Computed values

According to r²SCAN+rVV10, In2 P6 Sr5 (Pbam) has a volume of 26.2 Å³ per atom.

According to r²SCAN+rVV10, Ca2Cu (Pnma) has a Cu–Cu nearest-neighbor distance of 2.46 Å and a nearest-neighbour Ca–Cu distance of 2.97 Å.

According to r2SCAN meta-GGA, La3AuZn2 (P4/mmm) has a plasma energy of 4.06 eV, a square root of the mean-square Fermi velocity of 4.79 ×10⁵ m/s, a ρ·λ of 16.6 ×10⁻¹⁶ Ω m², a ħω_p,min of 3.48 eV, a max. plasma freq. of 4.32 eV and a ρ × λ (best axis) of 14.8 ×10⁻¹⁶ Ω m².

According to r²SCAN + spin-orbit coupling, electron transport in marcasite-type OsAs2 (remark: The undoped crystal's own electrons and holes change the coefficient by 10 μV/K or more up to 10¹⁸ per cm³ at 600 K and up to 10¹⁹ at 900 K, and the second set's often at heavier doping and lower temperature too. Those values hang on the gap, and on giving electrons and holes the same relaxation time. r2SCAN usually makes a gap too narrow. HSE06 gives these bands a gap of 1.20 eV) has a max. power factor/τ (T = 300 K) of 26 ×10¹⁰ W/(m K² s), a max. power factor/τ (T = 600 K) of 74 ×10¹⁰ W/(m K² s) and a max. power factor/τ (T = 900 K) of 120 ×10¹⁰ W/(m K² s).

At the r2SCAN meta-GGA level, Mn2 S6 Sc1 Zr1 (R3) shows a modulus of elasticity in shear of 28.5 GPa, a Young's modulus of 76.7 GPa, a Poisson ratio (ν) of 0.35, a crystal density of 3.61 g/cm3, a B of 82.8 GPa and an elastic anisotropy index Aᵁ of 0.26.

At the r²SCAN+U level, CsYbCoO3 (Cmcm) shows an E above hull of 27 meV/atom, a crystal density of 6.46 g/cm3 and a SOC-corrected formation energy of -2.234 eV per atom.

According to r2SCAN meta-GGA, Fe3 Ga1 Sc2 (R-3m) has a calculated band gap Eg of 0.00 eV.

At the r2SCAN meta-GGA level, Eu1 Zn11 (I4_1/amd) shows a formation enthalpy of -0.23 eV per atom.

At the r2SCAN meta-GGA level, a pair made of O-site F and O-site N in O4 Si1 Zr1 (I4_1/amd) shows a trap level Et − Ev (+2/+1) of 0.11 eV and a trap level Et − Ev (+1/0) of 1.30 eV.

According to r²SCAN + spin-orbit coupling, CuTaO3 (C2/m) (remark: The undoped crystal's own electrons and holes change the coefficient by 10 μV/K or more up to 10¹⁸ per cm³ at 900 K, and the second set's often at heavier doping and lower temperature too. Those values hang on the gap, and on giving electrons and holes the same relaxation time. r2SCAN usually makes a gap too narrow. HSE06 gives these bands a gap of 2.84 eV; The holes are so heavy that they may hop rather than move in bands, which the calculation assumes) has an equilibrium electron-hole pair density of the undoped crystal at 900 K of 4.6e+16 per cm³.

At the HSE06 + spin-orbit coupling level, hole-type charge carriers in Cs2 H4 Pt1 (P4_2/mnm) (remark: The holes are so heavy that they may hop rather than move in bands, which the calculation assumes) shows a Seebeck coefficient S at T = 900 K and doping concentration 1e+18 cm⁻³ of 818 μV K⁻¹, a Seebeck coefficient S at T = 900 K and doping concentration 1e+19 cm⁻³ of 620 μV K⁻¹, a Seebeck coefficient S at T = 900 K and doping concentration 1e+20 cm⁻³ of 421 μV K⁻¹ and a Seebeck coefficient S at T = 900 K and doping concentration 1e+21 cm⁻³ of 218 μV K⁻¹.

At the r2SCAN meta-GGA level, a neutral Ga-site vacancy in half-Heusler TaPtGa shows a total magnetic moment difference (cell with one vacancy minus perfect cell) of 0.00 Bohr magnetons.

According to BEEF-vdW, spinel CdCr2O4 (Fd-3m) has a Cr spin moment of 2.45 Bohr magnetons.

At the r2SCAN meta-GGA level, Ba3 Mn1 N3 (P6_3/m) shows a N_5d(EF) of Ba in states/(eV·Ba atom) of 0.18, a N_3d(EF) of Mn in states/(eV·Mn atom) of 0.85 and a N_2p(EF) of N in states/(eV·N atom) of 0.25.

According to r²SCAN+rVV10, C2H20CdN6O12S2 (P-1) has a formation enthalpy of -0.89 eV per atom.

At the HSE06 hybrid DFT level, Cr on Sn's site in Be2Sn2As3P (C2) shows a trap level Et − Ev (0/-1) of 0.43 eV, a trap depth Ec − Et (0/-1) of 0.93 eV, a trap level Et − Ev (-1/-2) of 1.09 eV and a trap depth Ec − Et (-1/-2) of 0.27 eV.

At the r2SCAN meta-GGA level, Co2Ti9N2I5 (P-4m2) (remark: the magnetic order is undecided) shows a largest atomic magnetic moment of 1.64 Bohr magnetons, a saturation magnetic polarisation Js of 0.17 T, a magnitude of the spin polarisation P at the Fermi energy of 20 % and a FM stabilisation energy against the most favourable competing order of 0.0 meV per magnetic atom.

According to r²SCAN+rVV10, Br5 Cs2 Sb1 (I4mm) has a Cs 5p electron count per atom (filled states) of 6.0, an occupied Cs 5p band center relative to the valence band maximum of -7.08 eV, a Sb 5s electron count per atom (filled states) of 1.9, an occupied Sb 5s band center relative to the valence band maximum of -7.66 eV, a Sb 5p electron count per atom (filled states) of 2.3 and a Br 4p electron count per atom (filled states) of 5.5.

At the rVV10 level, Ga4 Se3 Te1 (Pm) shows a crystal density of 4.897 g/cm3, a mean nearest-neighbor separation of 2.520 Å, a unit-cell edge length a of 6.795 Å, a b-axis length of 3.935 Å, a unit-cell parameter c of 8.470 Å and a cell angle beta (conventional cell) of 105.6 degrees.

At the r2SCAN meta-GGA level, Ba3 Sr1 Zn4 (P4/mmm) shows a mean net atomic charge of Ba from Bader analysis of 1.04 e, a mean net atomic charge of Sr from Bader analysis of 1.24 e and a mean net atomic charge of Zn from Bader analysis of -1.09 e.

According to HSE06 hybrid DFT, Co1 Cr1 S3 (P2_1/m) has a calculated Eg^dir of 1.36 eV.

At the r2SCAN meta-GGA level, Mg7 Se7 Te7 Tl1 Zn6 (R3) shows a total magnetic moment per atom of 0.00 μ_B/atom.

According to r2SCAN meta-GGA, Cu1 Mg1 Pd1 Zr1 (F-43m) has a mean net atomic charge of Mg from Bader analysis of 1.56 e, a mean net atomic charge of Zr from Bader analysis of 1.53 e, a mean net atomic charge of Pd from Bader analysis of -1.92 e and a mean net atomic charge of Cu from Bader analysis of -1.18 e.

At the r2SCAN meta-GGA level, Pt1 Rh1 Sc1 Ti1 (F-43m) (remark: elastically unstable) shows a single-crystal elastic constant C11 of 151 GPa, a single-crystal elastic constant C12 of 167 GPa and a single-crystal elastic constant C44 of 31.0 GPa.

At the rVV10 level, C10H14MgN4O8 (P-1) ((001) in-plane biaxial strain of +0.75%) shows a volume of 9.4 Å³ per atom. Measurements on unstrained C10H14MgN4O8 (P-1) find a volume of 9.69 Å³/atom (293 K, diffraction).

At the r2SCAN meta-GGA level, Ru2 Sn3 (P-4c2) shows a lightness (L*) of 75, an a* coordinate in CIELAB color space of 0.00, a CIE b* of 2 and a C* of 2.

At the r²SCAN+rVV10 level, C12H36I4O6S6Zn (R-3) shows an E above hull of 123 meV/atom, an atomization energy per atom of 3.71 eV per atom, a crystal density of 2.32 g/cm3 and a SOC-corrected formation energy of -0.328 eV per atom.

According to r²SCAN+U, Fe1 O5 S1 (C2/c) has a separation of the two highest valence bands in the VBM spin channel of 0.00 eV.

At the r2SCAN meta-GGA level, Cu1 Mg1 Pd1 Zn1 (F-43m) shows a volume of 14.2 Å³ per atom.

At the r²SCAN with HSE06 band edges level, an interstitial H atom in I1 Mo1 O6 Rb1 (Pna2_1) (chemical potentials set by the host's decomposition products) shows a formation energy in the +1 charge state with the Fermi level at the valence band maximum of -1.24 eV and a formation energy in the 0 charge state with the Fermi level at the valence band maximum of 1.46 eV.

According to r²SCAN+rVV10, Ga2 Ir1 Li1 Mg3 Pt1 (P-3m1) (spin-unpolarized) has a volume of 16.9 Å³ per atom.

According to SevenNet-l3i5 (machine-learned potential), anti-CdI2-type Ti2O (+2% uniaxial deformation along [1-100]) has a lowest zone-center optical phonon frequency (negative if imaginary) of 181.9 cm^-1.